Simulation summary

InTaO4 (No. 88) was studied in GW (G0W0@HSE06), where its calculated minimum direct band gap equals 4.568 eV. Within HSE06, DyFeO3 orthoferrite (remark: 4f levels left out) is found to have a calculated band gap of 3.65 eV. Experiment gives DyFeO3 (Pnma) a band gap of 2.1 eV (nanostructure). Au2GeSb (No. 59) was studied in r2SCAN, where its N(EF) including spin-orbit coupling equals 0.41 per eV per atom. Yttrium on the molybdenum site in Y2MoO3(SeO3)3 (No. 2) was studied in r2SCAN with HSE06 band edges (remark: further charges may be stable), where its number of singly occupied orbitals in the +2 charge state equals 1, its number of singly occupied orbitals in the -1 charge state equals 0.00 and its number of singly occupied orbitals in the -3 charge state equals 0.00. Within r2SCAN+rVV10, KPtPaTe3 (No. 63) is found to have a magnetic moment of 0.00 μB/atom. Within r2SCAN+rVV10, the (110) surface of Ga2SnTe (I-42d) is found to have a γ_surf of 0.61 J/m2. InNp2F8 (No. 12) was studied in r2SCAN+U, where its enthalpy of formation equals -3.63 eV atom⁻¹. BaPdTeO6 (No. 149) was studied in r2SCAN, where its elastic modulus c11 equals 194 GPa, its elastic modulus c12 equals 97.2 GPa, its elastic modulus c13 equals 58.8 GPa, its elastic modulus c33 equals 123 GPa, its elastic modulus c44 equals 36.6 GPa and its elastic modulus c15 equals -14.3 GPa. Within r2SCAN, Sr2Mg2P3 (No. 12) is found to have a compression modulus of 55 GPa. Within r2SCAN, MgAlO(AsO4) (No. 15) is found to have a VB1–VB2 splitting of 0.12 eV. NiRh2Ir9 (No. 123) was studied in r2SCAN, where its magnetisation μ0M equals 0.14 T and its spin polarization of the density of states at the Fermi level equals 13 %. RuIrNi2Cu8 (No. 139) was studied in optB88-vdW, where its average DOS within approximately ±0.4 eV of the Fermi level equals 0.832 states/eV per atom.